Simulation summary

compound & space group & case & theory & remark & result & experiment \\
\hline
rutile TiO$_2$ & - & gallium on the titanium site, growth conditions giving the lowest defect formation energy & r²SCAN with HSE06 band edges & - & ΔH$_f$ (E$_F$ = E$_{VBM}$ + E$_g$/2) 0.39 eV & - \\
monoclinic BaLaO$_2$ & C2/m, monoclinic & - & DFT (r2SCAN) & - & formation energy from the elements -2.83 eV atom⁻¹ & - \\
tetragonal Th$_2$OsPt$_3$Si$_4$ & P$\bar{4}$m2, tetragonal & - & DFT (r2SCAN) & - & mean atoms-in-molecules (AIM) basin volume for Th 20.6 Å3; mean atoms-in-molecules (AIM) basin volume for Os 20.9 Å3; mean atoms-in-molecules (AIM) basin volume for Pt 22.8 Å3; mean atoms-in-molecules (AIM) basin volume for Si 11.5 Å3 & - \\
orthorhombic Y$_5$Pt$_2$Au$_2$ & Cmce, orthorhombic & - & DFT (r2SCAN) & - & electron occupation of the 4d subshell per yttrium atom 2.0; DOS-weighted average of E − E$_F$ over occupied Y 4d states -2.43 eV; electron occupation of the 5d subshell per platinum atom 9.0; DOS-weighted average of E − E$_F$ over occupied Pt 5d states -3.72 eV; electron occupation of the 5d subshell per gold atom 9.6; DOS-weighted average of E − E$_F$ over occupied Au 5d states -5.13 eV & - \\
triclinic (H$_3$O)$_4$HfRuF$_{12}$ & P$\bar{1}$, triclinic & - & r²SCAN+rVV10 & the magnetic order is undecided & magnetization M 0.07 μB per atom & - \\
triclinic C$_2$H$_{10}$ClFeN$_6$O$_3$S$_2$ & P$\bar{1}$, triclinic & - & r²SCAN+rVV10 & - & mean Bader charge on chlorine atoms -0.76 e & - \\
alpha-GeSe(001) surface & Pnma, orthorhombic & outermost layer Ge, subsurface Se, from the bulk band edges & r²SCAN+rVV10 & - & surface IP 4.76 eV & GeSe (orthorhombic (GeS-type, Pnma)): surface ionisation energy = 5.47 eV (photoemission) \\
CsPuO4 & P21/c & - & r²SCAN shifted to the HSE06 gap & - & direct absorption edge (α = 1 μm⁻¹) 3.37 eV; calculated optical absorption onset relative to E$_g$ 0.15 eV; direct absorption edge (α = 10 μm⁻¹) 3.62 eV; 589 nm absorption coefficient due to k-conserving transitions 0.00 per μm; maximum theoretical PV efficiency for a 0.5-micrometer-thick absorber (direct absorption only) 1.9 % & - \\
triclinic Lu$_5$GaS$_9$ & P$\bar{1}$, triclinic & magnesium on the gallium site, growth conditions giving the lowest defect formation energy & r²SCAN with HSE06 band edges & - & defect formation energy at the valence band maximum (q = +3) 0.47 eV; defect formation energy at the valence band maximum (q = +2) 0.98 eV; defect formation energy at the valence band maximum (q = +1) 1.32 eV; defect formation energy at the valence band maximum (q = 0) 1.44 eV; defect formation energy at the valence band maximum (q = -1) 2.08 eV & - \\
orthorhombic CaAg$_2$Sn & Pmmn, orthorhombic & - & DFT (r2SCAN) & - & reflectivity for light of wavelength 450 nm 62 %; reflectivity for light of wavelength 550 nm 64 %; reflectivity for light of wavelength 633 nm 66 %; reflectivity for light of wavelength 650 nm 66 % & - \\
rhombohedral MnSbS$_2$ & R$\bar{3}$m, rhombohedral & - & DFT (r2SCAN) & - & magnitude of the Sb quadrupole coupling constant 307 MHz; highest ν$_{NQR}$(Sb) 92.2 MHz; electric field gradient V$_{zz}$ at S 5.05 ×10²¹ V/m²; quadrupole asymmetry parameter for sulfur 0.00; magnitude of the S quadrupole coupling constant 8.48 MHz; highest ν$_{NQR}$(S) 4.24 MHz & - \\
hexagonal TaNi$_7$ & P$\bar{6}$m2, hexagonal & - & DFT (PBEsol) & - & mass density 11.01 g cm⁻³; average nearest-neighbor distance ⟨d$_{NN}$⟩ 2.469 angstrom; lattice parameter a 5.033 angstrom; lattice parameter c 4.068 angstrom; ⟨d$_{NN}$⟩ (Ta site, 12-fold coordination) 2.523 angstrom & - \\
monoclinic Co$_7$Ni$_2$AgCu$_2$ & Cm, monoclinic & neutral silver antisite on the nickel site (next to 1 Ag, 7 Co, 3 Cu and 1 Ni), 36-atom supercell, referenced to the pure elements & DFT (r2SCAN) & - & ΔE$_f$ 1.05 eV & - \\
tetragonal Ir$_2$ZnAl & P4/mmm, tetragonal & - & DFT (r2SCAN) & - & volume 13.4 Å^3/atom & - \\
GeSi & C2/m & - & DFT (r2SCAN) & - & single-crystal elastic constant C46 0.3 GPa & - \\
monoclinic Er$_5$C$_2$Br$_9$ & P2$_1$/c, monoclinic & - & r²SCAN+rVV10 & 4f levels left out & convex hull distance ΔE$_{hull}$ 0.0 meV/atom; mass density 6.02 g cm⁻³ & - \\